DFT results

Cu2CrTe3 (C2/m) / DFT-HSE06 / theoretical band gap E$_{g}$ 0.0 eV
Mg2SnGeP4 (I-4) / DFT-HSE06 / theoretical band gap E$_{g}$ 2.3 eV
orthorhombic Cd$_{2}$CaSe$_{2}$S (Cmc2$_{1}$, orthorhombic) / an optimally tuned hybrid with spin-orbit coupling / theoretical band gap E$_{g}$ 3.3 eV
orthorhombic Au$_{3}$La$_{4}$O$_{4}$Cl (Amm2, orthorhombic) / DFT-HSE06 / theoretical band gap E$_{g}$ 1.5 eV
rhombohedral ordered Ga$_{0.75}$Al$_{0.25}$As$_{0.75}$Sb$_{0.25}$ (R3m, rhombohedral), sheared by +2.4% between the [0001] and [1$\bar{1}$00] axes / r2SCANh / theoretical band gap E$_{g}$ 0.8 eV
cubic PdNi$_{6}$Sc$_{12}$ (Im$\bar{3}$, cubic) / DFT-r2SCAN / theoretical band gap E$_{g}$ 0.0 eV
orthorhombic Mo$_{2}$WNbB$_{4}$ (Amm2, orthorhombic) / DFT-r2SCAN / theoretical band gap E$_{g}$ 0.0 eV
cubic CmPd$_{3}$ (Pm$\bar{3}$m, cubic), +3% [110] uniaxial strain / PBEsol+SOC / theoretical band gap E$_{g}$ 0.0 eV
YScIn2N4 (R-3m) / DFT-HSE06 / theoretical band gap E$_{g}$ 3.1 eV
triclinic C$_{5}$H$_{10}$BrN$_{3}$O (P$\bar{1}$, triclinic) / DFT-HSE06 / theoretical band gap E$_{g}$ 3.5 eV
triclinic BeLa$_{7}$Ca$_{16}$Sb$_{8}$O$_{48}$ (P1, triclinic) / r2SCANh / theoretical band gap E$_{g}$ 1.4 eV
trigonal ordered MoS$_{0.5}$Se$_{0.5}$Te (P3m1, trigonal) / N12-SX (remark: doubtful) / theoretical band gap E$_{g}$ 0.4 eV
monoclinic Sn$_{3}$HfO$_{8}$ (P2, monoclinic), pressure: 6 GPa / HSE06@PBE / theoretical band gap E$_{g}$ 4.4 eV
cubic GaRh$_{2}$Li (Fm$\bar{3}$m, cubic) / DFT-r2SCAN / theoretical band gap E$_{g}$ 0.0 eV
orthorhombic Zn$_{2}$MgSe$_{3}$ (Pmn2$_{1}$, orthorhombic) / vdW-DF-cx+U / theoretical band gap E$_{g}$ 1.9 eV
trigonal ordered MoS$_{0.5}$SeTe$_{0.5}$ (P3m1, trigonal), with the lattice vectors of Hf$_{2}$SSe$_{2}$Te / DFT-HSE06 / theoretical band gap E$_{g}$ 0.0 eV
NpPd2Si2 (I4/mmm) / DFT (LDA) / theoretical band gap E$_{g}$ 0.0 eV
orthorhombic NbHfSi (Ima2, orthorhombic) / AM05 / theoretical band gap E$_{g}$ 0.0 eV
BeAg2GeSe4 (I-42m) / DFT-HSE06 / theoretical band gap E$_{g}$ 0.9 eV
HfPdAs2 (P4/nmm) / DFT-r2SCAN / theoretical band gap E$_{g}$ 0.0 eV
TiPt3S3Te4Se (Cm), +0.8% biaxial strain in the (100) plane / r2SCAN+D3(BJ) / theoretical band gap E$_{g}$ 0.0 eV
monoclinic Al$_{2}$Si$_{2}$O$_{7}$ (C2/c, monoclinic) / DFT-HSE06 / theoretical band gap E$_{g}$ 7.2 eV
cubic ReO$_{3}$, pressure: 3 GPa / SOGGA / theoretical band gap E$_{g}$ 0.0 eV; vs measured: ReO3 (Pm-3m) at ambient pressure: band gap = 0 eV (a metal, no gap)
Zn2SnGeN4 (Pmn21) / DFT-HSE06 / theoretical band gap E$_{g}$ 1.9 eV
cubic MoTlCs$_{2}$Cl$_{6}$ (Fm$\bar{3}$m, cubic) / DFT-HSE06 / theoretical band gap E$_{g}$ 3.7 eV
half-Heusler SnPtMn / HSE12s / theoretical band gap E$_{g}$ 0.0 eV
Na4WO5 (P-1) / an optimally tuned hybrid with spin-orbit coupling / theoretical band gap E$_{g}$ 6.0 eV
monoclinic InMnCa$_{2}$O$_{5}$ (P2$_{1}$, monoclinic) / r2SCAN+U / theoretical band gap E$_{g}$ 1.8 eV
chalcopyrite Ga$_{0.5}$Al$_{0.5}$As (I$\bar{4}$2d, tetragonal) / DD-r2SCANH with spin-orbit coupling / theoretical band gap E$_{g}$ 2.1 eV
tetragonal SnSc$_{2}$YC (P4/mmm, tetragonal) / DFT-r2SCAN / theoretical band gap E$_{g}$ 0.0 eV
rhombohedral Zn$_{2}$PdBa (R$\bar{3}$m, rhombohedral) / DFT-HSE06 / theoretical band gap E$_{g}$ 0.0 eV
rhombohedral Al$_{2}$HgSe$_{2}$ (R$\bar{3}$m, rhombohedral), with the lattice vectors of HgGa$_{2}$Se$_{2}$ / MN15 / theoretical band gap E$_{g}$ 3.5 eV